DFT results

DFT (r2SCAN) gives orthorhombic Cr3NiB2 in Fmm2 a bulk modulus of 240 GPa. SevenNet-l3i5 (machine-learned potential) gives tetragonal Cu2ZrF8 in I422 a bulk modulus of 42 GPa. r2SCAN+rVV10 predicts that BaFe2Se3 in Pmc21 has a bulk modulus of 40 GPa. In experiments on BaFe2Se3 (Pnma), the bulk modulus is 33 GPa (powder, synchrotron X-ray diffraction in a diamond anvil cell with helium). DFT (r2SCAN) gives cubic Pr4MgCo in F-43m a bulk modulus of 38 GPa. DFT (r2SCAN) gives monoclinic AgBi3O6 in P2/m a bulk modulus of 86 GPa. DFT (r2SCAN) predicts that tetragonal Pd4Pt5Ga4 in I4/m has a bulk modulus of 196 GPa. DFT (r2SCAN) gives orthorhombic Y2CoNiGe4 in Amm2 a bulk modulus of 113 GPa. r2SCAN+rVV10 predicts that monoclinic GeTeS in P21/c has a bulk modulus of 18 GPa. DFT (r2SCAN) predicts that cubic KBaTa2O6 in Fm-3m has a bulk modulus of 203 GPa. r2SCAN+U gives trigonal CsFe3(SeO3)2F6 in P-3m1 a bulk modulus of 48 GPa. r2SCAN+U gives monoclinic MgMn4O8 in Pc a bulk modulus of 134 GPa. DFT (r2SCAN) predicts that monoclinic Zr19TiSnSb12N3 in Cm has a bulk modulus of 112 GPa. LAK predicts that inyoite (CaB3O3(OH)5·4H2O) has a bulk modulus of 34 GPa. DFT (r2SCAN) gives Y4Ru7Ge6 in Im-3m a bulk modulus of 153 GPa. r2SCAN+rVV10 gives orthorhombic BaSe3 in P21212 a bulk modulus of 31 GPa. DFT (r2SCAN) predicts that rhombohedral K2SrBe2F8 in R-3m has a bulk modulus of 50 GPa. DFT (r2SCAN) gives GaGe3C3N in Pm a bulk modulus of 190 GPa. DFT (r2SCAN) gives trigonal ScCu2As2 in P-3m1 a bulk modulus of 103 GPa. DFT (r2SCAN) gives tetragonal Fe3Rh5Si2 in P4/mbm a bulk modulus of 202 GPa. DFT (PBEsol) predicts that Zr3P in P42/n has a bulk modulus of 134 GPa. DFT (r2SCAN) gives SrNiRuGa2 in I-4m2 a bulk modulus of 69 GPa. DFT (r2SCAN) gives orthorhombic HfRuCoAl in Imm2 a bulk modulus of 203 GPa. DFT (r2SCAN) predicts that Sr3B2N4 in Pm-3m has a bulk modulus of 77 GPa. DFT (r2SCAN) gives BiIn2WO8 in Cmmm a bulk modulus of 169 GPa.